Computed values

With SCAN+rVV10, we obtain for FePt6Ni [P4/mmm] ((001) in-plane biaxial strain of +2%, no out-of-plane cell relaxation) a net moment of 0.76 μB/atom. With r2SCAN, we obtain for InMoO4F [C2/m] (+3% [001] uniaxial strain, lateral dimensions fixed) (remark: without LO-TO splitting) a top optical phonon of 990 cm-1. With HSE06, we obtain for CuCoTe4 [C2/m] a computed band gap of 0.00 eV. Calculations on NaMgAlB14C6N8 [P3] with r2SCAN yield a volume of 9.4 Å³/atom. Calculations on Ni8Pt [I4/mmm] with r2SCAN yield a largest atomic moment of 0.86 μB, a magnetisation of 0.76 T, a size of the spin polarisation at Fermi level of 76 % and a lead of parallel spins over the best other order of 34 meV per magnetic atom. Calculations on NiSi(001) on a MgAs4(100) substrate with r2SCAN+rVV10 yield a shortest distance across of 2.34 Å and an interface dipole of 0.247 eV. Calculations on a Si0.875Ge0.125/Ge heterostructure on Si(110) with HSE06 with spin–orbit coupling yield an electron barrier from the first layer into the second of 0.111 eV, a hole barrier from the first layer into the second of -0.954 eV, a computed first layer's gap of 1.016 eV and a computed second layer's gap of 0.173 eV. With r2SCAN, we obtain for CsHgF2 [I-4m2] a net moment of 0.00 μB/atom. With r2SCAN, we obtain for YRhZn2 (010) [Cmcm] an adsorption energy of whole N2 in r2SCAN of -0.50 eV. Calculations on Mn2PtNi6 [C2/m] with PBEsol yield a density of states within about 0.4 eV of the Fermi level of 1.392 states/eV per atom, a spin polarisation near the Fermi level of -3.45 % and a largest spin moment on one atom of 3.081 μB. With r2SCAN+U and HSE06, we obtain for V2O3F [Cmcm] a strongest infrared line of 728 cm-1, a strongest infrared line's intensity of 1600 km/mol, a total infrared intensity of 6236 km/mol and a highest polar longitudinal frequency of 917 cm-1. With rev-vdW-DF2, we obtain for a freestanding sheet of ZrSnS4 [C2/c] (1L nanosheet) a surface electron affinity of 5.90 eV. With r2SCAN, we obtain for YNbB4 [Immm] a field gradient Vzz (Y) of -3.26 ×10²¹ V/m², a field gradient's asymmetry (Y) of 0.73, a field gradient Vzz (Nb) of 4.85 ×10²¹ V/m², a field gradient's asymmetry (Nb) of 0.02, a quadrupole coupling size (Nb) of 37.5 MHz and a highest NQR line (Nb) of 6.25 MHz. With r2SCAN, we obtain for purple plague (AuAl2) (temperature: 300 K) (remark: metallic, and in good metals electrons carry most of the heat; the lattice part leaves out scattering by electrons, so may be too high) an electronic thermal conductivity by Wiedemann Franz at 300 K of 120 W/(m K), a lattice thermal conductivity of 26 W/(m K), an isotopically pure lattice thermal conductivity of 26 W/(m K), a lattice thermal conductivity in 100 nm grains of 13 W/(m K), a lattice thermal diffusivity of 12 mm²/s, an isochoric heat capacity of 2.09 MJ/(m³ K) and a heat capacity weighted anharmonic linewidth percent of frequency of 0.57. With rev-vdW-DF2, we obtain for neutral B at an interstitial site (B(i)) in TaNbMo2C2 [P3m1] (24-atom simulation cell) a density of states within about 0.4 eV of the Fermi level of 0.416 states/eV per atom. With PBEsol, we obtain for TiPtGe [P-6m2] an elastic Debye temperature of 334.5 K. Calculations on electrons in PbAs2O6 [P-31m] with HSE06 with spin–orbit coupling yield a Seebeck coefficient at 300 K (doping 1e+18 per cm³) of -366 μV/K, a Seebeck coefficient at 300 K (doping 1e+19 per cm³) of -179 μV/K and a Seebeck coefficient at 300 K (doping 1e+20 per cm³) of -53 μV/K. With r2SCAN+SOC, we obtain for Rb2HgF6 [Fm-3m] a volume of 17.8 Å³/atom. Calculations on calcium metatantalate [P4_2/mnm] with r2SCAN yield a volume of 12.6 Å³/atom. In experiments on CaTa2O6 (Pnma), the volume is 12.41 Å³/atom (diffraction). Calculations on PKU-5 (Al4B6O15) with r2SCAN yield a static permittivity of 5.5. With LDA, we obtain for Lu2Ni2Al [Immm] a shear modulus of 47 GPa and a Young's modulus of 125 GPa. Calculations on CuGa3As2Te2 [P-4m2] with r2SCAN yield an electronic permittivity by r2SCAN of 12.58. With PET-OMAD-S (machine-learned potential), we obtain for V2GaB [P63/mmc] a shear modulus (Hill average) of 109.5 GPa, a Young's modulus (Hill average) of 264.8 GPa, an elastic constant C11 of 279.7 GPa, an elastic constant C12 of 69.38 GPa, an elastic constant C13 of 99.94 GPa and an elastic constant C33 of 267.9 GPa. With r2SCAN+rVV10, we obtain for CaGdO2 (0001) [R-3m] a work function of 3.58 eV. Calculations on a substitutional La impurity at the Sr site (LaSr) in Sr5SeS4 [C2/m] (Wyckoff position 2a at (0, 0, 0), chemical potentials most favourable to the defect) with r2SCAN+rVV10 with HSE06 band edges (remark: further charges may be stable) yield a formation energy with Fermi level at valence band top (charge +1) of -2.55 eV and a formation energy with Fermi level at valence band top (charge 0) of 0.69 eV. With r2SCAN, we obtain for AgGaO2 [Pna21] an onset of strong absorption (10 per μm) of 3.276 eV, a reflectance at 589 nm of 13.09 %, a refractive index at 589 nm of 2.097, an extinction coefficient at 589 nm of 0.247, a refractive index at 193 nm of 1.931 and an extinction coefficient at 193 nm of 0.703. Calculations on MnVF6 [P-1] with r2SCAN+U yield a Neel temperature of 45 K, a mean field temperature of 69 K, a Curie Weiss temperature of 14 K, a magnon bandwidth of 43 meV, a fastest magnon speed of 1.8 km/s and a slowest magnon speed of 0.92 km/s. Calculations on Rb2Fe(SO4)2·6H2O [P2_1/c] with r2SCAN+U shifted to the HSE06 gap yield a refractive index at long wavelengths of 1.52, an electronic permittivity of 2.31, a refractive index at 589 nm of 1.53, a birefringence at long wavelengths of 0.013, a birefringence at 589 nm of 0.014 and a Abbe number of 74. In experiments on Rb2Fe(SO4)2·6H2O (P21/c), the refractive index is 1.4953 (single crystal, at 656 nm, greatest principal value) and the size of the birefringence is 0.0162 (monoclinic Tutton's salt, single crystal, at 589 nm). Calculations on ScPt2Al [Fm-3m] with r2SCAN yield a highest mode slope of 3.0 cm-1/GPa, a highest mode Gruneisen parameter of 1.84, a least Gruneisen parameter of modes from 50 cm-1 of 1.84 and a bulk modulus of 173 GPa. Calculations on C15 ScAl2 with RPBE yield an energy of formation of -0.47 eV/atom. When it is measured, the formation enthalpy is -141.6 kJ/mol (reaction calorimetry). With r2SCAN, we obtain for interstitial Si in Mn2Fe7 [P-3m1] (remark: with the framework broken) a binding energy of one added Si atom of -0.73 eV. With rev-vdW-DF2, we obtain for GeSeS [Pc] (periodic 1/1 multilayer) a mean electron mass of 0.54 m_e.